Calculated properties

We ran vdW-DF on LuCoSi (P4/nmm) and found that its density of states within about 0.2 eV of the Fermi level is 0.764 states/eV per atom.

When tetragonal CaCu4Zn4(101) surface (I4/m) (7.6 Å film) is calculated with rMS-RPBEl (remark: doubtful), the density of states within about 0.2 eV of the Fermi level is 0.417 states/eV per atom.

We ran v2-sregTM on orthorhombic HfSn2 (Cmcm) (remark: doubtful) and found that its density of states within about 0.2 eV of the Fermi level is 0.352 states/eV per atom.

When orthorhombic Ba2Ge3Sn (Pmm2) is calculated with hybrid DFT (HSE06), the density of states within about 0.2 eV of the Fermi level is 0.406 states/eV per atom.

When monoclinic Ba2SrReO6(010) surface (C2/m) (6.0 Å film) is calculated with DFT (PBEsol) (remark: doubtful: the average over energy may be far from the value at the Fermi level itself, and can even change the other way), the density of states within about 0.2 eV of the Fermi level is 0.530 states/eV per atom.

We ran WC on tetragonal MgZr2Rh (P4mm) (+1.5% uniaxial strain along [110], other dimensions held) and found that its density of states within about 0.2 eV of the Fermi level is 0.528 states/eV per atom and its mean Fermi velocity is 3.858 10⁵ m/s.

We ran DFT (r2SCAN) on tetragonal ZrMo2NbN4 (P4/mmm) (on the lattice of ZrTi2NbN4) and found that its density of states within about 0.2 eV of the Fermi level is 0.616 states/eV per atom.

We ran hybrid DFT (HSE06) on tetragonal AlMnPd6 (P4/mmm) and found that its density of states within about 0.2 eV of the Fermi level is 0.482 states/eV per atom, its spin polarisation near the Fermi level is -44.41 % and its largest spin moment on one atom is 4.468 μB.

We ran DFT-LDA on orthorhombic MnIr (Cmmm) (remark: not the ground state) and found that its density of states within about 0.2 eV of the Fermi level is 1.293 states/eV per atom, its mean Fermi velocity is 2.711 10⁵ m/s, its spin polarisation near the Fermi level is 3.82 % and its largest spin moment on one atom is 0.907 μB.

We ran hybrid DFT (HSE06) on rhombohedral niobium diboride (NbB2) (R-3m) (on the lattice of MoB2) and found that its density of states within about 0.2 eV of the Fermi level is 0.088 states/eV per atom.

When orthorhombic MgTaIr2 (Pmmm) is calculated with hybrid DFT (HSE06), the density of states within about 0.2 eV of the Fermi level is 0.370 states/eV per atom, the mean Fermi velocity is 5.744 10⁵ m/s, the shear modulus (Hill average) is 105.8 GPa, the Young's modulus (Hill average) is 269.7 GPa, the Poisson's ratio (Hill average) is 0.275 and the longitudinal speed of sound in a polycrystal is 4.639 km/s.

When L12 titanium trialuminide is calculated with BEEF-vdW, the density of states within about 0.2 eV of the Fermi level is 0.600 states/eV per atom and the mean Fermi velocity is 5.060 10⁵ m/s.

When tetragonal TiNbN2 (P4/mmm) (+0.8% biaxial strain in the (001) plane) is calculated with LAK, the density of states within about 0.2 eV of the Fermi level is 0.465 states/eV per atom and the mean Fermi velocity is 7.900 10⁵ m/s.

When tetragonal MnPtCu2 (P4/mmm) (at 7.5 GPa) is calculated with DFT (r2SCAN), the density of states within about 0.2 eV of the Fermi level is 0.205 states/eV per atom, the mean Fermi velocity is 7.561 10⁵ m/s, the spin polarisation near the Fermi level is -11.62 %, the largest spin moment on one atom is 4.112 μB and the orbital moment of the most magnetic element is 0.013 μB.

When tetragonal PrMnSi (P4/nmm) is calculated with DFT (PBEsol), the density of states within about 0.2 eV of the Fermi level is 2.343 states/eV per atom, the spin polarisation near the Fermi level is 51.61 % and the largest spin moment on one atom is 1.915 μB. Measurements on PrMnSi (Pmmn) find an ordered moment of 2.86 μB (for Mn, 2 K, neutron powder diffraction).

When tetragonal Ti2Cr (I4/mmm) (-3% biaxial strain in the (001) plane) is calculated with DFT (r2SCAN), the density of states within about 0.2 eV of the Fermi level is 1.595 states/eV per atom, the mean Fermi velocity is 2.507 10⁵ m/s, the energy relative to the unstrained cell is 23.07 meV/atom and the mean in-plane stress, positive in tension is -7.798 GPa.